Task: estimate the r2SCAN result for Au$_2$InPtSr in No. 44.
Answer: mean Bader charge (Sr) 1.46 e, mean Bader charge (Pt) -0.95 e, mean Bader charge (Au) -0.62 e and mean Bader charge (In) 0.72 e

Q: What does HSE06 give for Cl$_{\mathrm{S}}$ in perovskite barium zirconium trisulfide in No. 62 (site 4c at 0.5 0.25 0.56)?
A: The transition level above valence band (+1/0) is 1.81 eV and the transition level below conduction band (+1/0) is 0.00 eV.

Task: estimate the r2SCAN result for Ga$_2$GeTa$_5$ in No. 140.
Answer: electrons per atom (filled shells, Ge 4s) 1.2, band centre from the Fermi level (filled shells, Ge 4s) -10.19 eV, electrons per atom (filled shells, Ge 4p) 2.9 and band centre from the Fermi level (filled shells, Ge 4p) -4.54 eV

Task: estimate the r2SCAN result for Co$_3$Cr$_2$Ir$_3$ in No. 187.
Answer: plasma frequency 3.97 eV, rms Fermi velocity 3.33 ×10⁵ m/s, resistivity times mean free path 11.7 ×10⁻¹⁶ Ω m², lowest plasma frequency 3.96 eV, highest plasma frequency 3.99 eV and resistivity times mean free path along best axis 10.6 ×10⁻¹⁶ Ω m²

Q: What does r2SCAN give for In$_3$La$_3$Pd$_2$Rh in No. 189?
A: The reflectance (450 nm) is 47 %, the reflectance (550 nm) is 48 %, the reflectance (633 nm) is 50 % and the reflectance (650 nm) is 51 %.

Q: What does r²SCAN+rVV10 give for amorphous niobium lanthanum oxide (La/(Nb+La) = 0.22) (remark: a learned potential made the glass)?
A: The Cahill-Pohl minimum thermal conductivity at 300 K is 0.85 W/(m K), the Cahill-Pohl minimum thermal conductivity at high temperature is 0.93 W/(m K), the longitudinal speed of sound is 4.81 km/s and the transverse speed of sound is 2.52 km/s.

Q: What does PBE0 give for orthorhombic perovskite lanthanum scandium oxide (on the r2SCAN structure)?
A: The theoretical least direct gap is 6.61 eV.
Measurements on it find a band gap of 6.0 eV (onset of optical conductivity).

Q: What does r2SCAN give for F$_6$HgKTl in No. 149?
A: The energy of formation is -2.09 eV per atom.